DFT results

[HSE06] Zn4OS3 (P-43m): calculated least direct gap = 2.29 eV
[r2SCAN] HP2-SiS2: calculated least direct gap = 3.18 eV
[HSE06] Bi3SrO4I3 (I4mm): calculated least direct gap = 0.86 eV, calculated band gap with spin-orbit coupling = 0.37 eV, calculated least direct gap with spin-orbit coupling = 0.37 eV
[HSE06] Sc2CaBaF10 (I4/mmm): calculated least direct gap = 8.59 eV, calculated band gap with spin-orbit coupling = 8.56 eV
[HSE06] MoFeGe (F-43m): calculated least direct gap = 1.30 eV
[HSE06] Sm2O2(O2) (P-3m1) (remark: 4f levels left out): calculated least direct gap = 4.91 eV
[r2SCAN] La2BeO4 (Pnma): calculated least direct gap = 3.38 eV
[r2SCAN] 2H-WS2: calculated least direct gap = 1.88 eV [measured: smallest direct gap = 2.0 eV (300 K, A exciton transition energy, exciton binding not added)]
[HSE06] Na2AmO2(BO3) (Cmcm): calculated least direct gap = 2.58 eV
[r2SCAN+U] CuPbF5 (P-1): calculated least direct gap = 0.22 eV, calculated band gap with spin-orbit coupling = 0.19 eV
[HSE06] Be3Ag2O4 (R-3m): calculated least direct gap = 2.72 eV, calculated band gap with spin-orbit coupling = 2.71 eV
[optB88-vdW] Bi3(TeO6)(BO3) (P63): calculated least direct gap = 2.81 eV
[HSE06] Mn2TbO5 (Pbam) (remark: 4f levels left out): calculated least direct gap = 3.12 eV [measured: band gap = 1.4 eV (orthorhombic RMn2O5 type, optical spectroscopy)]
[HSE06] BiCmV2O8 (I-4m2): calculated least direct gap = 4.47 eV, calculated band gap with spin-orbit coupling = 3.44 eV
[HSE06] NpBaF6 (Fm-3m): calculated least direct gap = 4.27 eV
[r2SCANh] TlAsSe2 (P2_1/c), geometry from r2SCAN plus rVV10 nonlocal correlation: calculated least direct gap = 1.57 eV